Computed values

Compound  Space group  Case  Functional  Remark  Result
In4NSb3  Pmm2  -  DFT (r2SCAN)  -  volume per atom 29 Å3/atom
HfP₂S₆  P4₂/m  -  DFT (r2SCAN)  -  in-plane (ab) electron effective mass 0.87 m_e; electron effective mass along [001] 0.91 m_e
Zn4B6O12Se  I-43m  -  r²SCAN + spin-orbit coupling  -  spin-orbit split-off energy 0.12 eV; valence-band spin splitting Δv 0.00 meV; conduction-electron spin splitting 0.00 meV
BaPt₂As (barium platinum arsenide)  I4̄2d  -  PET-OMAD-S (machine-learned potential)  without LO-TO splitting  highest optical phonon frequency at Γ 331 cm⁻¹
Cr₂VMoO₆ (chromium vanadium molybdenum oxide)  R3  -  r²SCAN+U  -  Vzz(V) 8.67 ×10²¹ V/m²; V-site field-gradient asymmetry parameter 0.00; modulus of the vanadium nuclear quadrupole coupling e²Qq/h 10.9 MHz; max. NQR freq. (V) 2.34 MHz; Vzz(Mo) 0.23 ×10²¹ V/m²; Mo-site field-gradient asymmetry parameter 0.00
a-Nd₀.₈B₀.₂O₁.₂₉N₀.₁₄/Ge heterojunction  -  -  dielectric-dependent PBE0  a learned potential made the glass; this method failed its lab check; 4f levels left out  computed Eg of the dielectric 4.667 eV
HgTcF5  C2/c  -  DFT (r2SCAN)  -  electronic density of states N(EF) with SO coupling 0.14 per eV per atom
NaPuO(AsO₄)  C2/c  -  r²SCAN+U  -  magnetization 0.38 T
Mn₂TeS₆  C2/m  -  r²SCAN+rVV10  may be too low, without LO-TO splitting  frequency of the highest phonon mode 369 cm⁻¹
intermetallic Cu₂Ag₂Zn₃  C2/m  -  DFT (r2SCAN)  -  reflectance trough wavelength 440 nm; dip reflectance 55 %
CaP3  C2/m  -  DFT (r2SCAN)  -  mean atoms-in-molecules (AIM) charge on Ca 1.46 e; mean atoms-in-molecules (AIM) charge on P -0.49 e
zinc-blende GaAs  -  nearest-neighbor V_{Ga}–Zn_{Ga} pair  hybrid DFT (HSE06)  Zn_Ga–v_Ga can rearrange into a lower defect; another spin is within 0.1 eV  total magnetic moment in charge state -2 0 μ_B
Hf5Ge4  P63/mcm  -  DFT (r2SCAN)  -  dNN(Hf–Ge) 2.65 Å; Hf–Hf nearest-neighbor distance 2.81 Å
AuRhTe₂ (gold rhodium telluride)  R3̄m  -  r²SCAN+rVV10  -  maximum ρλ over the transport axes 104 ×10⁻¹⁶ Ω m²
CdZn₄O₅ (cadmium zinc oxide)  I4̄m2  -  hybrid DFT (HSE06)  -  computed lowest direct band-gap energy E_dir 1.899 eV; harmonic mean of the directional hole effective masses 0.607 m_e
trigonal La₂O₃(0001)/α-GaGeTe(0001)  -  -  r²SCAN+rVV10  -  separation work 0.398 J m-2; minimum interfacial distance 3.57 Å; interfacial dipole energy 0.147 eV
In₄AlP₄Sb  I4̄m2  (100)-oriented surface, 4.2 Å thick film  hybrid DFT (HSE06)  -  computed energy band gap 1.5 eV
Mn₄Fe₂GeSi  P4̄m2  P = 16 GPa  SCAN+rVV10  doubtful  net magnetic moment μ 0.5 μB/atom
intermetallic La₃Au₂Sn₂  C2/m  -  DFT (r2SCAN)  -  La-5d N(EF) per eV per La atom 1.12; La-4f N(EF) per eV per La atom 0.10; Au-5d N(EF) per eV per Au atom 0.079; Sn-5s N(EF) per eV per Sn atom 0.036; Sn-5p N(EF) per eV per Sn atom 0.44
ZnTeO₄  P2/c  T = 300 K  DFT (r2SCAN)  -  lattice thermal conductivity 6.2 W/m·K; isotope-pure lattice thermal conductivity (LTC) 6.3 W/m·K; lattice thermal conductivity including grain-boundary scattering (100 nm grains) 4.3 W/m·K; thermal diffusivity of the lattice 2.2 mm²/s; isochoric heat capacity per unit volume 2.76 MJ/(m³ K); specific-heat-weighted anharmonic phonon linewidth in percent of frequency 1.7
MgTi2Nb  P4/mmm  Hf substituting for Ti, 1 in 16  DFT (r2SCAN)  -  a-axis lattice constant 3.320 Å; cell parameter along the c axis 6.818 Å; mean distance between the dopant and its 13 nearest neighbours 3.076 Å; lattice volume change on a per-atom basis 0.895 %
RbKSrCl₄ (rubidium potassium strontium chloride)  I4mm  -  r²SCAN+rVV10  -  hole effective mass in the ab plane 6.4 m_e; mh* along c 4.2 m_e
BaMnAlF₇ (barium manganese aluminum fluoride)  C2/c  -  r²SCAN+U  -  mean atoms-in-molecules (AIM) charge on Ba 1.77 e; mean atoms-in-molecules (AIM) charge on Mn 1.67 e; mean atoms-in-molecules (AIM) charge on Al 2.63 e; mean atoms-in-molecules (AIM) charge on F -0.87 e
YBiSe₃ (yttrium bismuth selenide)  P2₁/m  -  HSE06 + spin-orbit coupling  -  intrinsic carrier density at 600 K 2e+15 per cm³; intrinsic carrier density at 900 K 1.2e+17 per cm³
non-crystalline Hf₂Si₂N₂O₅  -  V_{O}  hybrid DFT (HSE06)  this method missed its lab check in oxides; a learned potential made the glass  σ[ε_vert(+1→+2) − E_VBM] over sites 0.76 eV; σ[ε_vert(+1→0) − E_VBM] over sites 0.55 eV; σ[ε_vert(0→+1) − E_VBM] over sites 1.01 eV; σ[ε_vert(-1→0) − E_VBM] over sites 0.32 eV; σ[ε_vert(-2→-1) − E_VBM] over sites 0.79 eV
K₅La₄Si₄O₁₆F  I4̄  -  PBEsol ΔSCF, scaled to measurement  -  estimated position of the lowest-energy 4f–5d absorption of trivalent cerium 3.89 eV
Bi₄Sb₂Se₉  Cm  -  PET-OMat-S+D3(BJ) (machine-learned potential)  -  volume per atom 28 Å3/atom
LaPdGe₃ (lanthanum palladium germanide)  I4mm  -  DFT (r2SCAN)  -  shear modulus 40.0 GPa; Young modulus 105 GPa; Poisson's coefficient ν 0.32; D_calc 7.58 g/cm3; inverse volume compressibility 96.4 GPa; AU 0.05
Cs2MoOF5  I4mm  -3.6% biaxial strain in the (001) plane  hybrid DFT (HSE06)  -  computed energy band gap 3.2 eV
pseudowollastonite-type BaGeO3  C2/c  Al on Ge's site, site 4e at 0 0.83 0.25  r²SCAN with HSE06 band edges  -  full width at half maximum of the emission band at 300 K for electron capture at charge 0 0.58 eV
MgZnTe₂ (magnesium zinc telluride)  Pmn2₁  -  DFT (r2SCAN)  -  volume per atom 31 Å3/atom
intermetallic TaRu₃Al₂  P4/mmm  -  DFT (r2SCAN)  -  lowest q = 0 optical phonon frequency ν_opt (minus sign if imaginary) 95.31 cm⁻¹